First-principles data

MgCdSe2 [R3m]; DFT (PBEsol); elastic constant C33: 77.47 GPa; elastic constant C44: 13.02 GPa; Poisson's ratio (Hill average): 0.362; longitudinal speed of sound in a polycrystal: 3.944 km/s; transverse speed of sound in a polycrystal: 1.832 km/s; elastic Debye temperature: 204.3 K
AlBNAs [No. 160]; DFT (PBEsol); elastic constant C33: 349.1 GPa; elastic constant C44: 70.76 GPa; Poisson's ratio (Hill average): 0.224; longitudinal speed of sound in a polycrystal: 8.273 km/s; transverse speed of sound in a polycrystal: 4.931 km/s; elastic Debye temperature: 702.2 K
Ni2B [I4/mcm]; DFT (PBEsol); elastic constant C33: 403.6 GPa; elastic constant C44: 97.60 GPa; Poisson's ratio (Hill average): 0.322; longitudinal speed of sound in a polycrystal: 7.160 km/s; transverse speed of sound in a polycrystal: 3.670 km/s; elastic Debye temperature: 599.9 K
chalcopyrite zinc germanium arsenide; DFT (PBEsol); elastic constant C33: 104.5 GPa; elastic constant C44: 52.10 GPa; Poisson's ratio (Hill average): 0.256; longitudinal speed of sound in a polycrystal: 4.780 km/s; transverse speed of sound in a polycrystal: 2.739 km/s; elastic Debye temperature: 321.2 K [measured: transverse speed of sound = 2.73 km/s, Debye temperature = 263 K (from elastic constants)]
NaTaN2 [No. 166]; DFT (PBEsol); elastic constant C33: 202.8 GPa; elastic constant C44: 54.42 GPa; Poisson's ratio (Hill average): 0.214; longitudinal speed of sound in a polycrystal: 5.855 km/s; transverse speed of sound in a polycrystal: 3.533 km/s; elastic Debye temperature: 510.6 K
ordered ZnS0.5Se0.5 [No. 156], -0.8% (0001) biaxial strain; DFT (PBEsol); elastic constant C33: 142.5 GPa; elastic constant C44: 25.03 GPa; energy relative to the unstrained cell: 1.645 meV/atom; mean in-plane stress, positive in tension: -1.192 GPa; Poisson's ratio (Hill average): 0.320; longitudinal speed of sound in a polycrystal: 4.865 km/s
BaPb2As2 [P-3m1]; DFT (PBE); elastic constant C33: 32.88 GPa; elastic constant C44: 17.00 GPa; Poisson's ratio (Hill average): 0.396
tetragonal lead titanate [No. 99]; DFT (PBEsol); elastic constant C33: 45.14 GPa; elastic constant C44: 54.75 GPa; Poisson's ratio (Hill average): 0.259; longitudinal speed of sound in a polycrystal: 4.066 km/s; transverse speed of sound in a polycrystal: 2.319 km/s; elastic Debye temperature: 329.0 K [measured: C33 = 105 GPa (single crystal, Brillouin scattering), C44 = 65 GPa (single crystal, Brillouin scattering), Poisson's ratio = 0.2 (perovskite, ceramic, approximate), Debye temperature = 337 K (polycrystal, calorimetric, specific heat)]